DFT results

HSE06 gives ZnCuY₄ (space group P4/mmm, no. 123) (keeping the Y₄AgZn lattice) a calculated energy gap of 0.0 eV. HSE12s predicts that NbTiHfSe₆ (space group R3, no. 146) has a calculated energy gap of 0.0 eV. PBEsol predicts that ZnInAsTe (space group R3m) has a calculated energy gap of 0.2 eV. r2SCAN predicts that ordered Mg₀.₄Cd₀.₂Hg₀.₄Te (space group R3m, no. 160) has a calculated energy gap of 0.5 eV. HSE06 gives Ag₃PS₄ (space group Pmn2₁, no. 31) a calculated energy gap of 2.3 eV. As measured, it has a band gap of 2.43 eV (powder, diffuse reflectance). HSE06 gives spinel Mg₂GeO₄ (under 7.5 GPa pressure) a calculated energy gap of 5.6 eV. Experimentally, Mg2GeO4 (spinel, Fd-3m) has an optical gap of 5.1 eV (film, spectroscopic ellipsometry). HSE06 gives Rb2HfAs2S6 (space group P-3) a calculated energy gap of 2.6 eV. HSE06 gives ZnNa₂GeO₄ (space group Pmn2₁, no. 31) a calculated energy gap of 4.2 eV.